Within r2SCAN+rVV10 shifted to the HSE06 gap, tetragonal Na₂WS₄ (space group I-42m) is found to have a calculated absorption edge offset above Eg of 0.11 eV, a photon energy at which the direct absorption coefficient reaches 10 μm⁻¹ of 2.60 eV, a direct-transition absorption coefficient α(589 nm) of 0.63 per μm and an ideal solar cell efficiency η (thickness L = 0.5 μm, direct absorption) of 19.1 %.
Within r2SCAN with HSE06 band edges, a Mo₃Al gate on a-ZrO₂ (remark: a learned potential made the glass; doubtful) is found to have a barrier height ΦBp of 3.97 eV.
A S antisite on the Cd site in tetragonal ordered Mg₀.₈Cd₀.₂S (space group I-4m2) was studied in r2SCAN with HSE06 band edges, where its number of unpaired electrons in the +2 charge state equals 0.00, its number of unpaired electrons in the +1 charge state equals 1, its number of unpaired electrons in the 0 charge state equals 0.00, its number of unpaired electrons in the -1 charge state equals 1 and its number of unpaired electrons in the -2 charge state equals 0.00.
Within PBEsol, the (001) facet of cubic Cr₂Al₃ (space group P4₁32) (11.3 Å film) (remark: doubtful) is found to have a mean distance to the closest neighbouring atom of 2.500 Å, a geometric slab thickness excluding atomic radii of 10.70 Å and a shortest interatomic distance of 2.237 Å.
tetragonal Pd₇ZnSb₂ (space group I4/mmm) was studied in r2SCAN, where its Pd 4d electron count per atom (filled states) equals 9.4, its EF-referenced center of mass of the occupied Pd 4d partial DOS equals -2.92 eV, its Zn 3d electron count per atom (filled states) equals 10, its EF-referenced center of mass of the occupied Zn 3d partial DOS equals -6.89 eV, its Sb 5s electron count per atom (filled states) equals 1.6 and its EF-referenced center of mass of the occupied Sb 5s partial DOS equals -10.16 eV.
Within r2SCAN, intrinsic part, bands filled at 300 K, rhombohedral Hf₂ZrN₂ (space group R-3m) is found to have a r²SCAN intrinsic SHC for a spin current polarized along its flow direction of 141 ħ/e S/cm and an intrinsic spin Hall conductivity calculated with r²SCAN of -511 ħ/e S/cm.
rhombohedral AlV₁₄N₁₅ (space group R3m) was studied in r2SCAN, where its shear modulus μ equals 278.9 GPa and its Young's modulus equals 661 GPa.
Within HSE06 + spin-orbit coupling, electrons in orthorhombic InAlSeS₂ (space group Cmc2₁) is found to have a maximum power factor divided by relaxation time at 300 K of 4.8 ×10¹⁰ W/(m K² s), a maximum power factor divided by relaxation time at 600 K of 14 ×10¹⁰ W/(m K² s) and a maximum power factor divided by relaxation time at 900 K of 25 ×10¹⁰ W/(m K² s).
Within HSE06, the O self-interstitial in lanthanum-aluminum-oxygen glass (20 at.% La, 20 at.% Al and 60 at.% O) (mean over sites) (remark: this method missed its lab check; a learned potential made the glass) is found to have a vertical transition level (+1 → 0) relative to the valence band maximum of 2.90 eV, a vertical transition level (+1 → 0), depth below the conduction band minimum of 2.36 eV, a vertical transition level (-1 → -2) relative to the valence band maximum of 3.71 eV, a vertical transition level (-1 → -2), depth below the conduction band minimum of 1.56 eV, a vertical transition level (-2 → -1) relative to the valence band maximum of 0.06 eV and a vertical transition level (-2 → -1), depth below the conduction band minimum of 5.18 eV.
Within r2SCAN, tetragonal Ba₂HfO₂S₂ (space group I4/mmm) (at 300 K) is found to have a κL along a of 4.1 W m-1 K-1, a κL,b of 4.1 W m-1 K-1 and a lattice part of the thermal conductivity along c of 1.2 W m-1 K-1.
Within r2SCAN, Ti4NbIr3 (space group Pmmm) is found to have an imaginary part of the interband dielectric function at 3 eV of 18 and an imaginary part of the interband dielectric function at 5 eV of 13.
EuAu3(CN)6·3H2O (space group P63/mcm) was studied in r2SCAN+rVV10, where its formation energy per atom equals -0.35 eV/atom.
Within r2SCAN, diopside (calcium magnesium metasilicate) is found to have an electric field gradient Vzz at Ca of 4.26 ×10²¹ V/m², a Ca quadrupolar asymmetry parameter ηQ of 0.68, a Ca NQCC (absolute value) of 4.20 MHz, a highest zero-field quadrupole resonance frequency of the Ca nuclei of 0.857 MHz, an electric field gradient Vzz at Mg of 0.35 ×10²¹ V/m² and a Mg quadrupolar asymmetry parameter ηQ of 0.85. Measurements on CaMgSi2O6 (C2/c) find a field gradient asymmetry of 0.75 (for Mg, by magic-angle-spinning NMR, on a powder).
A Li-on-Mg substitution in tetragonal ordered Mg₀.₇₅Cd₀.₂₅Te (space group P-4m2) (site 2f at 0.5 0.5 0.25) was studied in r2SCAN+rVV10 with HSE06 band edges (remark: further charges may be stable), where its spectral width of the emission at T = 300 K (e⁻ capture, initial q = 0) equals 0.37 eV.
Within r2SCAN, cubic Cu₇Ge (space group Fm-3m) (+1.5% shear strain between [110] and [001]) is found to have an electron-phonon coupling strength λ of 0.207 and an electron mean free path at 300 K of 19.39 nm.
Within r2SCAN, orthorhombic La₂Pt₃Al₅ (space group Ibam) is found to have an imaginary part of the interband dielectric function at 3 eV of 12 and an imaginary part of the interband dielectric function at 5 eV of 9.2.